Calculations on the gadolinium zinc titanium oxide Gd2ZnTiO6 in #14 with DFT (r2SCAN) yield a G-modulus of 76.8 GPa, a modulus of elasticity in tension of 202 GPa, a ν of 0.32, a crystallographic density Dx of 7.47 g/cm^3, a bulk modulus of 182 GPa and an AU of 0.27.
Calculations on the scandium zirconium phosphide ScZrP2 in #123 with DFT (r2SCAN) yield a G-modulus of 81 GPa and a modulus of elasticity in tension of 198 GPa.
Calculations on CaYAg2Ga4 in Amm2 with DFT (r2SCAN) yield a G-modulus of 47.2 GPa, a modulus of elasticity in tension of 117 GPa, a ν of 0.24, a crystallographic density Dx of 6.61 g/cm^3, a bulk modulus of 75.0 GPa and an AU of 0.28.
With DFT (r2SCAN), we obtain for pyrochlore silver antimonate a G-modulus of 74.5 GPa, a modulus of elasticity in tension of 192 GPa, a ν of 0.29, a crystallographic density Dx of 6.78 g/cm^3, a bulk modulus of 149 GPa and an AU of 0.09.
With DFT (r2SCAN), we obtain for C14 Laves phase TaFe2 a G-modulus of 103 GPa and a modulus of elasticity in tension of 264 GPa. In experiments on it, the Young's modulus is 282 GPa (nanoindentation).
Calculations on intermetallic SrNiCu2 in #160 with DFT (r2SCAN) yield a G-modulus of 29.7 GPa, a modulus of elasticity in tension of 77.7 GPa, a ν of 0.31, a crystallographic density Dx of 5.96 g/cm^3, a bulk modulus of 65.7 GPa and an AU of 3.6.
With DFT (r2SCAN), we obtain for Sc10Ge3As3 in #189 a G-modulus of 67.7 GPa, a modulus of elasticity in tension of 163 GPa, a ν of 0.21, a crystallographic density Dx of 4.69 g/cm^3, a bulk modulus of 91.8 GPa and an AU of 0.06.
With r²SCAN+rVV10, we obtain for C13H21NaO4 in #1 a G-modulus of 5.7 GPa, a modulus of elasticity in tension of 14.6 GPa, a ν of 0.29, a crystallographic density Dx of 1.29 g/cm^3, a bulk modulus of 11.1 GPa and an AU of 0.93.